compound, symmetry, theory, "Eg (r2SCAN, no SOC) [eV]", expt.
monoclinic Na4CaSi2Se6, "C2, #5", r²SCAN, 3.24, -
TlCeCuS3, Cmcm, r²SCAN, 0.76, -
hexagonal Sr2NI, "P63/mmc, #194", r²SCAN, 2.33, -
triclinic Ag5Au3S4, "P1, #1", r²SCAN, 1.28, -
rhombohedral LiBa3NbO6, "R-3c, #167", r²SCAN, 3.57, -
C13H12BrF3O2, P21, r²SCAN, 3.40, -
Fr2KBr3, P-3m1, r²SCAN, 4.55, -
InGaTeSe, P3m1, r²SCAN, 0.32, -
monoclinic Sr6Te5, "C2/m, #12", r²SCAN, 0.38, -
monoclinic C20H18, "C2, #5", r²SCAN, 3.09, -
trigonal KGaGeO4, "P31c, #159", r²SCAN, 3.93, -
monoclinic Ti3Sn5S12, "Pm, #6", r²SCAN, 0.48, -
dashkovaite (C2H6MgO6), -, r²SCAN, 5.56, -
Li4CdGe2S7, Cc, r²SCAN, 3.09, "band gap 3.6 eV (monoclinic, approximate)"
orthorhombic ZnPbP14, "Pnma, #62", r²SCAN, 1.46, -
BaAu2Br8, I422, r²SCAN, 0.98, -
tetragonal ZnSb2O6, "P42/mnm, #136", r²SCAN, 1.65, "optical gap 3.38 eV (the weak onset of a forbidden direct transition, at an unstated temperature, from a Tauc plot, on a single crystal)"